| crystal | symmetry | case | functional | remark | formation energy [eV/atom] | observed |
|---|---|---|---|---|---|---|
| NaCu3ZrSe2S2 | Cmm2 | - | SevenNet-l3i5 (machine-learned potential) | - | -0.75 | - |
| TiSiO4 | Cmc21 | - | r²SCAN | - | -3.04 | - |
| tetragonal ThZn<sub>11</sub> | I4<sub>1</sub>/amd, #141 | - | r²SCAN | - | -0.22 | - |
| B2 ScPt | Pm-3m, #221 | - | r²SCAN | - | -1.30 | formation enthalpy -209.6 kJ/mol |
| orthorhombic InBSb<sub>2</sub> | Pmm2, #25 | - | HSE | - | 0.97 | - |
| V4CP2N | P-3m1 | - | PET-OMat-S (machine-learned potential) | - | -0.82 | - |
| hexagonal ScHf<sub>2</sub>N | P6<sub>3</sub>/mmc, #194 | - | r²SCAN | - | -1.04 | - |
| rhombohedral AcFBrI | R3m, #160 | atomically thin sheet, 1 layer | rVV10 | - | -2.88 | - |
| Ba4AsS2Br | P2/m | - | r²SCAN+rVV10 | - | -2.14 | - |
| monoclinic Li<sub>3</sub>DyEr<sub>2</sub>S<sub>6</sub> | C2/m, #12 | - | r²SCAN | - | -2.13 | - |
| tetragonal Y<sub>2</sub>NiIr<sub>4</sub>Ga<sub>3</sub> | P-4m2, #115 | - | r²SCAN | - | -0.68 | - |
| tetragonal TiFe<sub>2</sub>Ga | P4/mmm, #123 | - | GGA-PBEsol | - | -0.40 | - |
| cubic ScNi<sub>3</sub>H | Pm-3m, #221 | - | GGA-PBEsol | - | -0.43 | - |
| orthorhombic Ca<sub>2</sub>TiSe<sub>4</sub> | Pnma, #62 | - | r²SCAN | - | -1.81 | - |
| orthorhombic Zr<sub>5</sub>Al<sub>3</sub>C<sub>2</sub> | Pmma, #51 | - | r²SCAN | - | -0.71 | - |
| Na3LuBr6 | R3 | - | r²SCAN | - | -2.03 | - |
| monoclinic Fe<sub>5</sub>Ga | C2/m, #12 | - | GGA-PBEsol | - | -0.09 | - |
| tetragonal LaPd<sub>6</sub>Au | P4/mmm, #123 | - | r²SCAN | - | -0.43 | - |
| triclinic Ag<sub>11</sub>Mg<sub>11</sub>Fe<sub>3</sub>AlO<sub>3</sub>F<sub>39</sub> | P1, #1 | - | r²SCAN | - | -2.73 | - |
| orthorhombic RuCo<sub>5</sub>Cu<sub>2</sub> | Immm, #71 | - | GGA-PBEsol | - | 0.19 | - |
| RbCrSe2 | R-3m | - | GGA-PBEsol | - | -0.76 | - |
| orthorhombic Pa<sub>3</sub>SiN<sub>6</sub> | Cmc2<sub>1</sub>, #36 | - | r²SCAN | - | -1.74 | - |
| rhombohedral ordered Ga<sub>1.5</sub>Al<sub>0.5</sub>O<sub>3</sub> | R-3, #148 | - | r²SCAN | - | -2.37 | - |
| monoclinic TiSn<sub>3</sub>S<sub>8</sub> | P2/m, #10 | - | r²SCAN | doubtful: it includes the strain energy of another functional's geometry | -0.72 | - |
| Hf3Zn5 | R-3m | - | r²SCAN | - | -0.25 | - |
| LiMn3C | Pm-3m | - | RPA@PBEsol | doubtful: it includes the strain energy of another functional's geometry | 0.13 | - |
| monoclinic LuScGe<sub>2</sub>O<sub>7</sub> | C2, #5 | - | r²SCAN+D3(BJ) | doubtful: it includes the strain energy of another functional's geometry | -2.83 | - |
| rhombohedral Sn<sub>7</sub>Ge<sub>2</sub>Si<sub>5</sub> | R3m, #160 | - | GGA-PBEsol | - | 0.12 | - |
| KTi(SO4)2·H2O | P2_1/m, no. 11 | - | r²SCAN+U | - | -1.92 | - |
| IrSi2 | Fm-3m | - | r²SCAN | - | -0.53 | - |
| orthorhombic Ca<sub>2</sub>Pd<sub>2</sub>Bi | Fdd2, #43 | - | r²SCAN | - | -0.73 | - |
| orthorhombic La<sub>3</sub>SbTe<sub>2</sub> | Immm, #71 | - | r²SCAN | - | -1.77 | - |